First-principles data

When Ag2Te3S (Cc, #9) is calculated with r2SCAN+rVV10, the mean atomic volume is 26.1 Å3/atom.

We ran r2SCAN on BaSiCl5F (I4mm) and found that its mean atomic volume is 32.5 Å3/atom.

When NiCoGe2Si2 (R-3m, #166) is calculated with HISS, the mean atomic volume is 13.3 Å3/atom.

When ZrS2 (P6_3mc, #186) is calculated with rev-vdW-DF2, the mean atomic volume is 22.7 Å3/atom.

We ran SevenNet-l3i5 (machine-learned potential) on PbZnAg2Te4 (I-4, #82) and found that its mean atomic volume is 34.3 Å3/atom.

When RhLaP (I4_1md, #109) is calculated with r2SCAN, the mean atomic volume is 20.6 Å3/atom.

When HgAcIO6 (P312, #149) is calculated with r2SCAN, the mean atomic volume is 15.7 Å3/atom.

We ran r2SCAN on Mn2CrSiS6 (R3) and found that its mean atomic volume is 17.6 Å3/atom.

We ran r2SCAN+rVV10 on WMg2Se5 (P2, #3) and found that its mean atomic volume is 26.2 Å3/atom.

When Ta2CuO6 (P-1, #2) is calculated with r2SCAN, the mean atomic volume is 12.4 Å3/atom.

We ran r2SCAN+U on Mn2AsO6P (Pnma, #62) and found that its mean atomic volume is 12.8 Å3/atom.

We ran r2SCAN on GaAlB2N4 (R3m) (at 9 GPa) and found that its mean atomic volume is 8.1 Å3/atom.

When Fe5Si (P-62m, #189) (-0.5% biaxial strain parallel to (0001)) is calculated with BLYP (remark: doubtful), the mean atomic volume is 12.0 Å3/atom.

We ran PBEsol on orthorhombic NbKO3 and found that its mean atomic volume is 12.8 Å3/atom. In experiments on NbKO3 (Amm2), the volume is 12.94 Å³/atom (diffraction).

We ran rev-vdW-DF2 on Cs4Ag2TaNbSe8 (F222) and found that its mean atomic volume is 35.6 Å3/atom.

We ran r2SCAN on Sr3NiIn3Ge2 (P-62m) and found that its mean atomic volume is 25.0 Å3/atom.